| Compound | Space group | System | Theory | Remark | Theoretical electronic band gap [eV] | measured |
|---|---|---|---|---|---|---|
| Sr2Ni2As2N | C2/m | - | r²SCAN | - | 0.00 | - |
| Na4YSb3Te8 | P4332 | - | r²SCAN | - | 1.48 | - |
| NbGaSi | Cmcm | - | r²SCAN | - | 0.00 | - |
| Ca3HgF8 | Pm-3m | - | PBEsol | - | 3.13 | - |
| MnNb2Rh3 | P4/mmm | - | PBEsol | not the ground state | 0.00 | - |
| strontium pyrotantalate | Cmc21 | - | HSE06 | - | 4.40 | Sr2Ta2O7 (Cmcm): band gap = 4.6 eV |
| C9H14N4O3 | Pc | - | HSE06 | - | 4.62 | - |
| Pt2HfGa | Fm-3m | - | r²SCAN | - | 0.00 | - |
| Sr23Si8TeO40 | P2 | - | r²SCAN | - | 2.12 | - |
| TiAg5 | P4/mmm | - | HISS | - | 0.00 | - |
| Ba2Co4Si5 | Cmcm | - | r²SCAN | - | 0.11 | - |
| Pa2Br5 | P21/m | - | HSE06 | - | 1.06 | - |
| Eu2AlSbO7 | Imma | - | HSE06 | - | 2.47 | - |
| ordered ScSi1.5Ge0.5 | R-3m | - | HSE06 | - | 0.00 | - |
| SrCaFeGeO6 | I-4m2 | - | HSE06 | - | 0.00 | - |
| C12H44Cl12In2N6O4 | P-1 | - | r2SCAN+rVV10 | - | 4.57 | - |
| SrRuCuGe2 | I-4m2 | - | r²SCAN | - | 0.00 | - |
| La6TeSe2S3 | C2/m | - | r2SCAN+rVV10 | - | 0.00 | - |
| CaLaMnNbO6 | Pc | - | HSE06 | - | 3.91 | - |
| Cu2ZrTe3 | Imm2 | at a pressure of 2 GPa | HSE06 | - | 1.09 | - |
| Na4WSe4S | P21/c | - | r²SCAN | - | 1.30 | - |
| Sr2Ag3GaSn4 | P-4m2 | - | r²SCAN | - | 0.00 | - |
| ScSn2 | Cmcm | - | HSE06 | - | 0.00 | - |
| Zr(TeO3)2 | P21/c | - | HSE06 | - | 4.86 | - |